Simulation summary

We ran r²SCAN on tetragonal Mg3ZrCu2 (P4/nmm) and found that its net spin moment is 0.00 Bohr magnetons per atom. When rhombohedral NiCr2TcO6 (R3) is calculated with r2SCAN+U, the theoretical density is 5.87 g/cc and the energy relative to competing phases is 23 meV/atom. We ran PBE on Nb and found that its cell volume per atom is 18.1 Å³/atom. When Nb (Im-3m) is measured, the volume is 18.07 Å³/atom (diffraction). We ran r²SCAN on trigonal WSiC2 (P3m1) and found that its near-Fermi-level density of states (DOS, window half-width ≈ 0.2 eV) is 0.253 states/eV per atom, its mean Fermi velocity ⟨vF⟩ is 4.809 10⁵ m/s, its Drude ħω_p (rms average over x, y and z) is 3.839 eV, its intraband plasma energy for polarisation parallel to the basal plane is 3.816 eV, its Drude plasma energy ħω_p along the c axis is 3.885 eV and its product of resistivity and electron mean free path, averaged over directions is 17.58 10⁻¹⁶ Ω m². We ran r2SCAN+D4 on trigonal Li4AlH3O2 (P-3m1) and found that its net spin moment is 0.00 Bohr magnetons per atom. We ran r²SCAN on NbAlC (P4/nmm) and found that its near-Fermi-level density of states (DOS, window half-width ≈ 0.2 eV) is 0.449 states/eV per atom, its Drude ħω_p (rms average over x, y and z) is 6.206 eV, its intraband plasma energy for polarisation parallel to the basal plane is 6.783 eV, its Drude plasma energy ħω_p along the c axis is 4.851 eV, its product of resistivity and electron mean free path, averaged over directions is 9.081 10⁻¹⁶ Ω m² and its in-plane ρλ product is 7.768 10⁻¹⁶ Ω m². When orthorhombic Rb2S (Pnma) is calculated with r2SCAN+rVV10, the theoretical density is 3.30 g/cc, the energy relative to competing phases is -424 meV/atom and the cohesive energy Ec is 2.81 eV atom⁻¹. Experimentally, Rb2S (Fm-3m) has a density of 2.912 g/cm³ (given as specific gravity) and a cohesive energy of 2.75 eV per atom (heats of formation). We ran r2SCAN+rVV10 on tetragonal CsNi2As2 (I4/mmm) and found that its theoretical density is 5.96 g/cc, its energy relative to competing phases is 18 meV/atom, its cohesive energy Ec is 3.80 eV atom⁻¹ and its density of states at the Fermi level is 0.48 per eV per atom. When orthorhombic Gd2UO6 (Immm) is calculated with derived from r2SCAN and from harmonic phonons (PBEsol), the CV per unit volume at 298 K from PBEsol harmonic phonons is 2.58 MJ/(m³·K). We ran r²SCAN on monoclinic KTh2Nb3O12 (C2/c) and found that its net spin moment is 0.00 Bohr magnetons per atom. When beta-NaFeO2-type ZnGeN2 is calculated with r²SCAN, the potential well depth ΔE of the polar state is 303.0 meV/atom and the energy barrier for polarization reversal is 303.0 meV/atom. When tetragonal Co5H (I4/m) (transition: Curie) is calculated with PBE linear response, mean field, the mean-field Curie temperature from linear-response theory is 1717 K. When trigonal MgAg2Sn2 (P-3m1) is calculated with r²SCAN, the theoretical density is 6.96 g/cc, the energy relative to competing phases is 127 meV/atom, the cohesive energy Ec is 2.76 eV atom⁻¹ and the density of states at the Fermi level is 0.34 per eV per atom. When the (11-20) facet of hexagonal CoCu (P-6m2) (7.4 Å film) is calculated with PBEsol, the work function φ is 4.54 eV. We ran r²SCAN on tetragonal Ba2ZrReO6 (P4/mmm) and found that its theoretical min. direct gap is 1.71 eV. When CsRbCrO4 (P3m1) is calculated with r²SCAN, the net spin moment is 0.00 Bohr magnetons per atom.